Simulation summary

orthorhombic Ti$_3$GeC in No. 63 was studied in r2SCAN meta-GGA, where its formation energy equals -0.9 eV per atom. monoclinic B$_5$AsN$_4$ in No. 4 was studied in r2SCAN+rVV10, where its formation energy equals -1.1 eV per atom. Within r2SCAN meta-GGA, tetragonal TiV$_4$GeB$_2$ in No. 140 is found to have a formation energy of -0.6 eV per atom. triclinic Ta$_3$NbAs$_4$P$_4$ in No. 1 was studied in DFT (PBEsol), where its formation energy equals -0.6 eV per atom. tetragonal strontium tungstate was studied in vdW-DF2, where its formation energy equals -3.1 eV per atom. As measured, it has a formation enthalpy of -1639 kJ/mol (298 K, Barin's thermochemical tables). orthorhombic CaMgPb$_2$P$_4$ in No. 40 was studied in DFT (PBEsol), where its formation energy equals -0.1 eV per atom. orthorhombic Re$_3$B in No. 63 was studied in r2SCAN+D3, where its formation energy equals -0.2 eV per atom. tetragonal CsLiMnTe$_2$ in No. 119 was studied in LAK (remark: not the ground state; doubtful: it includes the strain energy of another functional's geometry), where its formation energy equals -1.1 eV per atom. HgZnS2 in Pmn21 was studied in r2SCAN-L, where its formation energy equals -0.5 eV per atom. Within r2SCAN+U, K2FePuO6 in Fm-3m is found to have a formation energy of -2.1 eV per atom. Within r2SCAN meta-GGA, monoclinic VTlH in No. 11 is found to have a formation energy of 0.2 eV per atom. triclinic TlCu$_2$TcCl$_8$ in No. 2 was studied in r2SCAN+rVV10, where its formation energy equals -1.0 eV per atom.